Calculated properties

Within DFT-PBEsol, YScInN3 (space group P3m1) is found to have a G$_{VRH}$ of 105.0 GPa, a modulus of elasticity (Hill average) of 264.9 GPa, an elastic tensor component C$_{11}$ of 353.5 GPa, an elastic tensor component C$_{12}$ of 112.3 GPa and an elastic tensor component C$_{13}$ of 97.50 GPa.
Within PET-OMAD-S (machine-learned potential), sinoite (disilicon dinitride oxide) (P = 12 GPa) is found to have a G$_{VRH}$ of 92.79 GPa, a modulus of elasticity (Hill average) of 218.8 GPa, a VRH Poisson's ratio of 0.179, a v$_L$ (polycrystal) of 8.701 km s⁻¹, a transverse sound velocity v$_t$ of the polycrystalline aggregate of 5.442 km s⁻¹ and a θ$_D$ from elastic constants of 812.0 K. In experiments on Si2N2O (Cmc21) at ambient pressure, the shear modulus is 100 GPa (ceramic, 99.6% dense), the Young's modulus is 230 GPa (ceramic, extrapolated to zero porosity, MgO additive, ultrasonic phase comparison) and the Poisson's ratio is 0.2 (ceramic, extrapolated to zero porosity, MgO additive, ultrasonic phase comparison).
VMoHfC$_2$ (space group #160) was studied in SevenNet-0 (machine-learned potential), where its G$_{VRH}$ equals 74.16 GPa, its modulus of elasticity (Hill average) equals 202.0 GPa, its elastic tensor component C$_{11}$ equals 338.9 GPa, its elastic tensor component C$_{12}$ equals 177.8 GPa, its elastic tensor component C$_{13}$ equals 192.2 GPa and its elastic tensor component C$_{33}$ equals 405.2 GPa.
Within DFT-PBE, cubic lithium sulfide (P = 20 GPa) is found to have a G$_{VRH}$ of 44.91 GPa, a modulus of elasticity (Hill average) of 118.6 GPa, an elastic tensor component C$_{11}$ of 159.0 GPa, an elastic tensor component C$_{12}$ of 85.13 GPa and an elastic tensor component C$_{44}$ of 51.20 GPa.
Within PET-OMat-S+D3(BJ) (machine-learned potential), TaVO$_4$ (space group #166) is found to have a G$_{VRH}$ of 119.6 GPa, a modulus of elasticity (Hill average) of 309.9 GPa, an elastic tensor component C$_{11}$ of 431.8 GPa, an elastic tensor component C$_{12}$ of 145.9 GPa, an elastic tensor component C$_{13}$ of 196.9 GPa and an elastic tensor component C$_{33}$ of 333.6 GPa.
Within rigid-ion Morse (force field), Cr$_4$NiMgO$_8$ (space group #216) is found to have a G$_{VRH}$ of 73.38 GPa, a modulus of elasticity (Hill average) of 194.9 GPa, an elastic tensor component C$_{11}$ of 256.7 GPa, an elastic tensor component C$_{12}$ of 154.3 GPa, an elastic tensor component C$_{44}$ of 93.42 GPa and a VRH Poisson's ratio of 0.328.
ordered Ba$_{0.5}$Sr$_{0.5}$Al$_4$ (space group #65) was studied in DFT-PBEsol, where its G$_{VRH}$ equals 28.02 GPa, its modulus of elasticity (Hill average) equals 72.07 GPa, its frequency of the highest optical mode at Γ in the computed cell equals 362.4 1/cm, its mixing enthalpy with respect to I4/mmm SrAl$_4$ and I4/mmm BaAl$_4$ equals 1.362 meV/atom, its VRH Poisson's ratio equals 0.286 and its v$_L$ (polycrystal) equals 5.346 km s⁻¹.
GaAlP2 (space group P3m1) was studied in DFT-PBEsol, where its G$_{VRH}$ equals 47.76 GPa, its modulus of elasticity (Hill average) equals 120.8 GPa, its elastic tensor component C$_{11}$ equals 155.9 GPa, its elastic tensor component C$_{12}$ equals 57.03 GPa and its elastic tensor component C$_{13}$ equals 41.01 GPa.
rock-salt YS (space group Fm-3m) (at 1 GPa) was studied in PET-OMAD-S (machine-learned potential), where its G$_{VRH}$ equals 41.90 GPa, its modulus of elasticity (Hill average) equals 110.5 GPa, its elastic tensor component C$_{11}$ equals 257.2 GPa, its elastic tensor component C$_{12}$ equals 23.26 GPa, its elastic tensor component C$_{44}$ equals 17.50 GPa and its VRH Poisson's ratio equals 0.318. Experiment gives YS (Fm-3m) a shear modulus of 48.9 GPa (from the elastic constants, on a single crystal). Experiment gives YS (Fm-3m) at ambient pressure a Young's modulus of 125.5 GPa (single crystal, isotropic average of ultrasonic single-crystal elastic constants), a C11 of 250 GPa, a C12 of 20 GPa, a C44 of 30 GPa and a Poisson's ratio of 0.284 (single crystal, isotropic average of ultrasonic single-crystal elastic constants).
TaRhCoAl (space group P4mm) was studied in MACE-MPA-0 (machine-learned potential), where its G$_{VRH}$ equals 84.99 GPa, its modulus of elasticity (Hill average) equals 225.7 GPa, its elastic tensor component C$_{11}$ equals 331.2 GPa, its elastic tensor component C$_{12}$ equals 140.0 GPa, its elastic tensor component C$_{13}$ equals 177.7 GPa and its elastic tensor component C$_{33}$ equals 318.1 GPa.
Within PET-OMAD-S (machine-learned potential), Heusler AlCu$_2$Ti (P = 4 GPa) is found to have a G$_{VRH}$ of 55.36 GPa, a modulus of elasticity (Hill average) of 147.8 GPa, an elastic tensor component C$_{11}$ of 177.7 GPa, an elastic tensor component C$_{12}$ of 135.5 GPa, an elastic tensor component C$_{44}$ of 103.3 GPa and a VRH Poisson's ratio of 0.335.
Al$_3$NP$_2$ (space group #156) was studied in DFT-PBEsol, where its G$_{VRH}$ equals 47.43 GPa, its modulus of elasticity (Hill average) equals 123.3 GPa, its elastic tensor component C$_{11}$ equals 161.9 GPa, its elastic tensor component C$_{12}$ equals 67.88 GPa, its elastic tensor component C$_{13}$ equals 59.40 GPa and its elastic tensor component C$_{33}$ equals 232.7 GPa.